Q: What does GGA-PBEsol give for Co replacing Ni in cubic V6PtNi in #200 (on 1 of 4 sublattice sites)?
A: The density of states within about 0.4 eV of the Fermi level is 1.250 states/eV per atom.

Task: estimate the HSE result for a neutral Al monovacancy in tetragonal MnCo2Al in #123 (supercell size: 32 atoms).
Answer: density of states within about 0.4 eV of the Fermi level 0.410 states/eV per atom, spin polarisation near the Fermi level -28.98 %, net spin moment of the cell 49.12 μB and largest spin moment on one atom 3.661 μB

Task: estimate the HSE result for BaSrMg6Ag4 in Pmmm (1 + 1 superlattice).
Answer: density of states within about 0.4 eV of the Fermi level 0.462 states/eV per atom

Task: estimate the r²SCAN result for a neutral N interstitial in tetragonal Y2Pt3AlSi4 in #115 (supercell size: 30 atoms).
Answer: density of states within about 0.4 eV of the Fermi level 0.292 states/eV per atom

Task: estimate the HSE result for tetragonal Hf2Zr2MnFe3 in #99 ((2+2) SL).
Answer: density of states within about 0.4 eV of the Fermi level 0.573 states/eV per atom, spin polarisation near the Fermi level -23.32 % and largest spin moment on one atom 2.844 μB

Task: estimate the r²SCAN result for tetragonal Sc5Se4 in #87.
Answer: density of states within about 0.4 eV of the Fermi level 0.806 states/eV per atom

Q: What does HSE give for Co3PdN in Pm-3m?
A: The density of states within about 0.4 eV of the Fermi level is 0.167 states/eV per atom, the spin polarisation near the Fermi level is -68.45 % and the largest spin moment on one atom is 2.009 μB.
Measurements on Co3PdN (Pm-3m) find an ordered moment of 1.2 μB (film, for Co, magnetometry).

Q: What does N12 give for Al replacing Ni (site 5 of 6) in trigonal Co5Pt3Ni6 in #156 (16.7% Al-doped)?
A: The density of states within about 0.4 eV of the Fermi level is 1.345 states/eV per atom, the spin polarisation near the Fermi level is -60.21 %, the net spin moment of the cell is 11.15 μB and the largest spin moment on one atom is 1.749 μB.

Task: estimate the vdW-DF2 result for monoclinic CrBi3Se6S2 in #12 (constrained to the CrSb3Se6S2 lattice).
Answer: density of states within about 0.4 eV of the Fermi level 0.546 states/eV per atom, spin polarisation near the Fermi level 11.08 % and largest spin moment on one atom 2.559 μB

Task: estimate the r²SCAN result for Ge substituting for C (site 1 of 2) in Ta4AlC3 in P63/mmc (16.7% Ge).
Answer: density of states within about 0.4 eV of the Fermi level 0.434 states/eV per atom

Task: estimate the r2SCAN+D3(BJ) result for a neutral Al monovacancy in cubic Y6Al2N in #225 (supercell size: 36 atoms).
Answer: density of states within about 0.4 eV of the Fermi level 0.817 states/eV per atom

Task: estimate the GGA-PBEsol result for tetragonal HfTiMoNi in #99.
Answer: density of states within about 0.4 eV of the Fermi level 0.865 states/eV per atom

Task: estimate the GGA-PBEsol result for a neutral H interstitial in hexagonal Mn6Ga5 in #194 (supercell size: 44 atoms).
Answer: density of states within about 0.4 eV of the Fermi level 0.699 states/eV per atom, spin polarisation near the Fermi level 19.09 %, net spin moment of the cell 46.69 μB and largest spin moment on one atom 2.389 μB

Task: estimate the HSE result for monoclinic Nb3CuRh2 in #12.
Answer: density of states within about 0.4 eV of the Fermi level 0.645 states/eV per atom and energy of mixing from NbRh and NbCu in the P2/m structure 0.333 meV/atom

Task: estimate the HSE result for PdSn2 in Fm-3m (remark: doubtful).
Answer: density of states within about 0.4 eV of the Fermi level 0.298 states/eV per atom

Task: estimate the HISS result for rhombohedral Nb2Co3Zn2 in #166 (nonmagnetic calculation).
Answer: density of states within about 0.4 eV of the Fermi level 0.239 states/eV per atom

Q: What does SOGGA11 give for ScIn2SiO2 in C2/c (at 1 GPa)?
A: The density of states within about 0.4 eV of the Fermi level is 0.288 states/eV per atom.

Task: estimate the r²SCAN result for FeRu3Al8 in Immm.
Answer: density of states within about 0.4 eV of the Fermi level 0.204 states/eV per atom, shear modulus (Hill average) 133.8 GPa, Young's modulus (Hill average) 321.5 GPa, highest zone-centre vibration of the computed cell 463.5 cm⁻¹, energy of mixing from RuAl2 and FeAl2 in the I4/mmm structure 10.30 meV/atom and Poisson's ratio (Hill average) 0.201

Q: What does HSE give for orthorhombic La3Ni2 in #69?
A: The density of states within about 0.4 eV of the Fermi level is 0.856 states/eV per atom.

Task: estimate the optB88-vdW result for orthorhombic ZrNbMo in #74.
Answer: density of states within about 0.4 eV of the Fermi level 1.053 states/eV per atom

Q: What does mBEEF give for tetragonal Sr2RuMnO6 in #124?
A: The density of states within about 0.4 eV of the Fermi level is 0.231 states/eV per atom, the spin polarisation near the Fermi level is -35.15 % and the largest spin moment on one atom is 2.858 μB.

Q: What does TASK give for tetragonal Ti3RuCoCu in #139?
A: The density of states within about 0.4 eV of the Fermi level is 0.680 states/eV per atom, the spin polarisation near the Fermi level is 19.62 % and the largest spin moment on one atom is 1.430 μB.

Task: estimate the GGA-PBEsol result for monoclinic Nb3Mo2WC2N4 in #8.
Answer: density of states within about 0.4 eV of the Fermi level 0.294 states/eV per atom

Q: What does GGA-PBEsol give for LaMn7O12 in Im-3 (at 2 GPa)?
A: The density of states within about 0.4 eV of the Fermi level is 0.470 states/eV per atom, the spin polarisation near the Fermi level is -25.87 % and the largest spin moment on one atom is 3.750 μB.
Experiment gives LaMn7O12 (C2/m) an ordered moment of 3.86 μB (for Mn, the largest, on the A-site manganese, at 1.5 K, by neutron diffraction, on a powder).